First-principles data

formula & symmetry & system & lab value & functional & remark & result \\
\hline
SrMg6Y & P4/mmm & - & - & r²SCAN+SOC & - & ΔH$_{f}$ -0.01 eV/atom \\
tetragonal ZnIn$_{2}$SnSb$_{4}$ & I$\bar{4}$2m & holes & - & r²SCAN with spin–orbit coupling & The undoped crystal's own electrons and holes change the coefficient by 10 μV/K or more up to 10¹⁹ per cm³ at 300 K, up to 10¹⁹ at 600 K and up to 10²⁰ at 900 K, and the second set's often at heavier doping and lower temperature too. Those values, of which some even have their sign reversed, hang on the gap, and on giving electrons and holes the same relaxation time. r2SCAN usually makes a gap too narrow. HSE06 gives these bands a gap of 0.22 eV & maximum PF/τ at 600 K with a Seebeck coefficient of at least 100 μV/K in magnitude 13 ×10¹⁰ W/(m K² s); maximum PF/τ at 900 K with a Seebeck coefficient of at least 100 μV/K in magnitude 27 ×10¹⁰ W/(m K² s) \\
rhombohedral Nb$_{2}$GaC & R3m & - & - & rev-vdW-DF2 & - & density of states N(E) averaged over approximately E$_{F}$ ± 0.2 eV 0.397 states/eV per atom; average Fermi velocity 4.711 10⁵ m/s \\
IrRhSi2 & P21/m & +1% biaxial strain in the (010) plane, other dimensions held & - & DFT-PBEsol & - & total energy per atom referenced to zero strain 4.726 meV/atom; average in-plane stress (tensile positive) 5.528 GPa \\
SrAg2SiSe4 & I222 & - & - & r²SCAN+rVV10 & - & calculated density 5.47 g/cm3; decomposition energy ΔE$_{d}$ (compound minus competing phases) -2 meV/atom; cohesive energy 3.85 eV/atom \\
tetragonal K$_{3}$PdH$_{5}$ & P4/mbm & - & - & DFT-r2SCAN & without LO-TO splitting & highest Γ-point phonon frequency 1918 cm^-1 \\
tetragonal Y$_{2}$Pt$_{2}$In & P4/mbm & - & - & DFT-r2SCAN & - & bandwidth of hyperbolic dispersion 0.00 eV; average interband ε₂ between 800 and 2500 nm 37 \\
hexagonal YNi$_{3}$AlB & P6/mmm & - & - & DFT-r2SCAN & - & bulk modulus B 156 GPa \\
K2SBr3Cl3 & Fmm2 & - & - & PBE0 & - & onset of the high-absorption region (α ≥ 10/μm) 3.362 eV; reflectance at 589 nm 15.94 %; index of refraction at 589 nm 2.329; optical constant k at λ = 589 nm 0.000; index of refraction at 193 nm 1.087; optical constant k at λ = 193 nm 1.184 \\
YFe5P3 & Pnma & - & - & DFT-r2SCAN & - & Y 4d electron count per atom (filled states) 2.5; barycentre of the filled part of the Y 4d band referenced to the Fermi energy -3.67 eV; Fe 3d electron count per atom (filled states) 6.8; barycentre of the filled part of the Fe 3d band referenced to the Fermi energy -3.03 eV; P 3p electron count per atom (filled states) 4.0; barycentre of the filled part of the P 3p band referenced to the Fermi energy -5.12 eV \\
monoclinic BaMoF$_{7}$ & P2$_{1}$/m & - & - & r²SCAN+U & - & magnetization M 0.11 Bohr magnetons per atom \\
(Ag$_{x}$Cu$_{1-x}$)$_{2}$ZnSiS$_{4}$ (x = 0.375) & Pc & chemically disordered alloy & - & DFT-r2SCAN & - & avg. NN spacing (Ag–S) 2.51 Å; avg. NN spacing (Cu–S) 2.32 Å \\
TaNb3V2C3 & P3m1 & - & - & PET-MAD-S 1.6 (machine-learned potential) & - & modulus of rigidity (Hill average) 65.72 GPa; Young's modulus (Voigt–Reuss–Hill average) 178.0 GPa; second-order elastic constant C$_{11}$ 367.8 GPa; second-order elastic constant C$_{12}$ 106.8 GPa; second-order elastic constant C$_{13}$ 129.4 GPa; second-order elastic constant C$_{33}$ 370.0 GPa \\
Sr5Ag & C2/m & - & - & DFT-r2SCAN & - & calculated VBM–CBM gap 0.00 eV \\
Pm-3m TaIr3(111) on P63/mmc BaNiO3(10-10) & - & - & - & r²SCAN+rVV10 & this method failed a lab check: work of separation & work of separation 1.85 J/m² \\
tetragonal Fe$_{2}$AlGe & P4/mmm & - & - & PET-OMat-S (machine-learned potential) & - & second-order elastic constant C$_{44}$ 100.1 GPa; Voigt-Reuss-Hill Poisson ratio ν$_{VRH}$ 0.279; aggregate compressional wave velocity V$_{P}$ 6.308 km/s; S-wave velocity of the polycrystalline material 3.493 km/s; Θ$_{D}$ (elastic) 509.8 K \\
tetragonal SrPt$_{2}$Al$_{2}$ & I4/mmm & - & - & DFT-r2SCAN & - & interband ε$_{2}$ at 0.5 eV 50; interband ε$_{2}$ at 0.75 eV 39; interband ε$_{2}$ at 1 eV 24; interband ε$_{2}$ at 1.25 eV 30; interband ε$_{2}$ at 1.5 eV 27; interband ε$_{2}$ at 2 eV 13 \\
orthorhombic ZrMo$_{3}$B$_{2}$C$_{2}$ & Amm2 & - & - & DFT-r2SCAN & - & bulk modulus B 290 GPa \\
orthorhombic LiLa$_{2}$HO$_{3}$ & Immm & holes & - & HSE06 with spin–orbit coupling & - & absolute Seebeck coefficient S(T = 900 K) at doping level N = 1e+18 cm⁻³ 668 uV/K; absolute Seebeck coefficient S(T = 900 K) at doping level N = 1e+19 cm⁻³ 469 uV/K; absolute Seebeck coefficient S(T = 900 K) at doping level N = 1e+20 cm⁻³ 271 uV/K; absolute Seebeck coefficient S(T = 900 K) at doping level N = 1e+21 cm⁻³ 86 uV/K \\
cubic Rb$_{2}$LiRuF$_{6}$ & Fm$\bar{3}$m & - & - & DFT-HSE06 & - & largest absolute integrated magnetization in any Ru atomic sphere 0.65 μ_B \\
rhombohedral Ti$_{2}$S$_{3}$ & R$\bar{3}$ & sulfur-site antimony, 1 out of 18 & - & r²SCAN+SOC & - & density of states N(E) averaged over approximately E$_{F}$ ± 0.4 eV 0.601 states/eV per atom \\
HfZrMo4 & F-43m & - & - & SG4 & - & density of states N(E) averaged over approximately E$_{F}$ ± 0.4 eV 0.591 states/eV per atom \\
rhombohedral LiPuF$_{6}$ & R$\bar{3}$ & - & - & DFT-HSE06 & - & calculated VBM–CBM gap 3.75 eV \\
orthorhombic BSCl (410) & Pnma & - & - & r²SCAN+rVV10 & - & surface energy 0.21 J/m² \\
tetragonal Nb$_{5}$In & P4/mmm & under biaxial strain of +2.4% in the (001) plane & - & AM05 & - & atomic volume 18.5 Å³/atom \\
monoclinic Ca$_{2}$Pt$_{2}$Ga & C2/c & - & - & DFT-r2SCAN & - & density of states at the Fermi level 0.30 per eV per atom \\
ThNiAl4Si2 & P4/mmm & - & - & DFT-r2SCAN & - & average Bader volume per Th atom 22.8 Å3; average Bader volume per Ni atom 30.0 Å3; average Bader volume per Al atom 8.1 Å3; average Bader volume per Si atom 26.1 Å3 \\
BaCeI2Br2 & C2/c & - & - & r²SCAN+U & - & principal EFG component V$_{zz}$ at the Ba site 3.63 ×10²¹ V/m²; electric field gradient asymmetry η at the barium nucleus 0.93; Ba quadrupolar coupling constant C$_{Q}$ (absolute value) 20.7 MHz; position of the highest-frequency peak in the barium NQR spectrum 11.8 MHz; principal EFG component V$_{zz}$ at the I site 9.00 ×10²¹ V/m²; electric field gradient asymmetry η at the iodine nucleus 0.28 \\
triclinic CsSnSe$_{3}$ & P$\bar{1}$ & selenium-site arsenic, Wyckoff position 2i (0.19, 0.62, 0.61) & - & r²SCAN+rVV10 with HSE06 band edges & - & zero-phonon line (ZPL) for hole capture at q = -1 1.37 eV; Franck–Condon shift for hole capture at charge -1 0.36 eV; mean phonon energy E$_{ph}$ for capture of a hole by the -1 charge state 20 meV; lower bound on the Huang–Rhys factor S for hole capture in charge state -1 18.0; crossing-point barrier for nonradiative multiphonon hole capture by the center in charge state -1 0.70 eV; luminescence band maximum for radiative capture of a hole by the defect with charge -1 1.01 eV \\
Cr2B & Fddd & +1.5% uniaxial strain along [100] & unstrained Cr2B (Fddd): band gap 0 eV (a metal, no gap) & DFT-HSE06 & - & calculated VBM–CBM gap 0.00 eV \\
Fm$\bar{3}$m Pt(100)/Cmcm Ta$_{3}$N$_{5}$(023) & - & - & - & r²SCAN+rVV10 with HSE06 band edges & this method failed a lab check: a barrier's change between two metals on one substrate & electron Schottky barrier 0.746 eV; hole Schottky barrier 1.49 eV \\
orthorhombic BeGeAsP & I2$_{1}$2$_{1}$2$_{1}$ & holes & - & HSE06 with spin–orbit coupling & - & absolute Seebeck coefficient S(T = 600 K) at doping level N = 1e+18 cm⁻³ 554 uV/K; absolute Seebeck coefficient S(T = 600 K) at doping level N = 1e+19 cm⁻³ 360 uV/K; absolute Seebeck coefficient S(T = 600 K) at doping level N = 1e+20 cm⁻³ 188 uV/K; absolute Seebeck coefficient S(T = 600 K) at doping level N = 1e+21 cm⁻³ 71 uV/K \\